Simulation summary

Compound; Space group; System; Method; Cell volume per atom [Å3/atom]; observed
Cu2BeGeS4; Aem2; -; r²SCAN; 17.2; -
BaPdBi2; Cmcm; -; HSE; 30.8; -
Nb2CuSn; P4/mmm; -; GGA-PBEsol; 16.7; -
ordered BaS0.5Te0.5; P4/mmm; -; GGA-PBEsol; 37.3; -
CrTa2O5N; Cmmm; -; r2SCAN+U; 11.2; -
CaAu5Al intermetallic; I-4m2; -; r²SCAN; 18.9; -
magnesium cadmium sulfide (MgCd2S3); I-4m2; +0.5% uniaxial strain along [001]; GGA-PBEsol; 24.0; -
scandium monoselenide; P63/mmc; -; r²SCAN; 20.4; ScSe (Fm-3m): volume 20.09 Å³/atom (diffraction)
bismuth zinc rhodium oxide (BiZn2RhO5); P21/m; -; r2SCAN+rVV10; 12.8; -
iron diantimonide; I4/mcm; -; HISS; 21.5; FeSb2 (Pnnm): volume 20.32 Å³/atom (diffraction)
Ag2Te2O7; Imma; -; r²SCAN; 12.9; -
CaLaNi2In4 intermetallic; Amm2; -; r²SCAN; 22.0; -
LaPdZnAl2 intermetallic; Imm2; -; r²SCAN; 20.2; -
AlInCaCl4F2; C2; -; LDA; 22.5; -
LaTiN2; R-3m; -; AM05; 12.6; -
In5P2Bi2Sb; C2; -; PET-OMAD-S (machine-learned potential); 31.6; -